First-principles data

With r2SCAN meta-GGA, we obtain for Ba2TaNbO6 (Fm-3m) a bulk modulus of 172 GPa. Calculations on Ba2Ag2HfS5 (No. 12) with DFT (PBEsol) yield a bulk modulus of 67 GPa. Calculations on LaCuMgSe3 (No. 11) with r2SCAN meta-GGA yield a bulk modulus of 58 GPa. With r2SCAN meta-GGA, we obtain for Cr3SnN (No. 115) a bulk modulus of 116 GPa. With r2SCAN meta-GGA, we obtain for Sc2S (No. 129) a bulk modulus of 79 GPa. Calculations on KRbLa2O4 (No. 187) with r2SCAN meta-GGA yield a bulk modulus of 71 GPa. Calculations on spinel MnFe2O4 (No. 227) with r2SCAN+U yield a bulk modulus of 172 GPa. Experimentally, it has a bulk modulus of 185 GPa (spinel). Calculations on B3N3H3F3 (R-3c) with r2SCAN+rVV10 yield a bulk modulus of 18 GPa. Calculations on VRh5Al4 (P4/mmm) with r2SCAN meta-GGA yield a bulk modulus of 213 GPa. With r2SCAN meta-GGA, we obtain for Ag2AuF (R3m) a bulk modulus of 112 GPa. Calculations on Nb3GaSi (No. 26) with r2SCAN meta-GGA yield a bulk modulus of 190 GPa. With revTPSS, we obtain for Ca2MgSi2O7 (P-421m) a bulk modulus of 90 GPa. Experimentally, Ca2MgSi2O7 (P-421m) has a bulk modulus of 93.5 GPa (powder, synchrotron X-ray diffraction). Calculations on Sc3FeAl3Si2 (No. 189) with r2SCAN meta-GGA yield a bulk modulus of 108 GPa. With r2SCAN+rVV10, we obtain for Ba4As2Te (No. 141) a bulk modulus of 23 GPa. Calculations on Ti6CoAs2 (P-62m) with r2SCAN meta-GGA yield a bulk modulus of 146 GPa. With DFT (PBEsol), we obtain for SrPb3Se4 (No. 65) a bulk modulus of 52 GPa. With r2SCAN meta-GGA, we obtain for Cu2ZnF6 (No. 58) a bulk modulus of 59 GPa. With r2SCAN meta-GGA, we obtain for Zr2AlSe (No. 63) a bulk modulus of 105 GPa. With r2SCAN meta-GGA, we obtain for Zr4Al11Ge (Pmmm) a bulk modulus of 110 GPa. Calculations on Mn3IrSi (No. 198) with r2SCAN meta-GGA yield a bulk modulus of 147 GPa. With r2SCAN meta-GGA, we obtain for La3Pd4Ga2 (No. 12) a bulk modulus of 86 GPa. With PET-OMAD-S (machine-learned potential), we obtain for MgTiAu4 (No. 65) a bulk modulus of 139 GPa. Calculations on EuIrCuZn (R3m) with DFT (PBEsol) yield a bulk modulus of 72 GPa. Calculations on langasite-type Ca3Ga3TaSi2O14 with DFT (PBEsol) yield a bulk modulus of 108 GPa.